HSE06 gives PaIBr6 [#12] a theoretical energy gap of 2.60 eV.
HSE06 predicts that Cr3GaCN [#164] has a theoretical energy gap of 0.00 eV.
vdW-DF predicts that Zn2ZrO4 [#74] has a theoretical energy gap of 2.23 eV.
HSE06 predicts that CuGaGeS4 [#82] has a theoretical energy gap of 2.76 eV.
BEEF-vdW predicts that AgCuAl2 [#119] has a theoretical energy gap of 0.00 eV.
r²SCAN predicts that KH2PO4 [P2/c] has a theoretical energy gap of 5.65 eV. In the lab, KH2PO4 (tetragonal paraelectric, I-42d) shows a band gap of 7.6 eV.
HSE06 gives BOS [P1] a theoretical energy gap of 2.18 eV.
evGW0 predicts that SrCaO2 [#166] has a theoretical energy gap of 6.18 eV.
HSE06 predicts that In5Al2As4P3 [#160] ([1-100]–[0001] shear strain: +6.75%) has a theoretical energy gap of 0.98 eV.
HSE06 predicts that a random alloy of GaP0.364As0.636 [F-43m] has a theoretical energy gap of 1.84 eV.
r²SCAN predicts that TiPtSi [#62] has a theoretical energy gap of 0.00 eV.
r²SCAN predicts that La3FeGaS7 [P63] has a theoretical energy gap of 0.78 eV.
HSE06 predicts that NaPrSnSe3 [#44] (remark: 4f levels left out) has a theoretical energy gap of 1.67 eV.
HSE06 gives CuP3O9 [#9] a theoretical energy gap of 2.38 eV.
mBEEF predicts that Ga2TeSe2 [#1] has a theoretical energy gap of 1.65 eV.
r²SCAN gives AgPO4 [#15] a theoretical energy gap of 1.24 eV.
HSE06 gives dipotassium hexabromorhenate (K2ReBr6) [#12] a theoretical energy gap of 2.65 eV.
HSEsol predicts that LaIn3 [#139] has a theoretical energy gap of 0.00 eV. Measurements on LaIn3 (Pm-3m) find a band gap of 0 eV (a metal, no gap).
r²SCAN+rVV10 predicts that PbTiO4 [#18] has a theoretical energy gap of 1.99 eV.
r²SCAN gives inverse spinel magnesium indate [#74] a theoretical energy gap of 2.01 eV.
SCAN predicts that Ti4Mg3 [#191] (lattice parameters set to Ti4Al3 values) has a theoretical energy gap of 0.00 eV.
HSE06 gives CaV5O7 [P21/m] a theoretical energy gap of 1.13 eV.
HSE06 gives AuAlS2 [R-3m] a theoretical energy gap of 2.48 eV.
r²SCAN+U predicts that Na2PbNpI8 [#10] has a theoretical energy gap of 0.62 eV.
r²SCAN gives Mn2Fe4GeSi [#115] a theoretical energy gap of 0.00 eV.
GGA-PBEsol gives In2NSb [#156] (lattice parameters set to In2NAs values) a theoretical energy gap of 0.00 eV.
HSE06+D3 gives elemental chlorine (Cl) [#14] (remark: doubtful: it relaxed to a cell whose proportions differ from the given one's by over 8%) a theoretical energy gap of 4.45 eV.
r²SCAN+D3(BJ) gives BaSrHf3Se8 [#8] a theoretical energy gap of 1.60 eV.
HSE06 predicts that Ga2AtBr [C2/m] has a theoretical energy gap of 0.90 eV.
optB88-vdW gives RbReCl6 [R-3] (+1% biaxial strain in the (10-10) plane) a theoretical energy gap of 0.00 eV.
r²SCAN gives anhydrous magnesium sulfate (MgSO4) [#82] a theoretical energy gap of 6.38 eV.
PBE0-1/3 predicts that post-perovskite MgGeO3 [Cmcm] has a theoretical energy gap of 6.31 eV. In experiments on MgGeO3 (Pbca), the optical gap is 5.68 eV (polycrystal, 295 K, diffuse reflectance).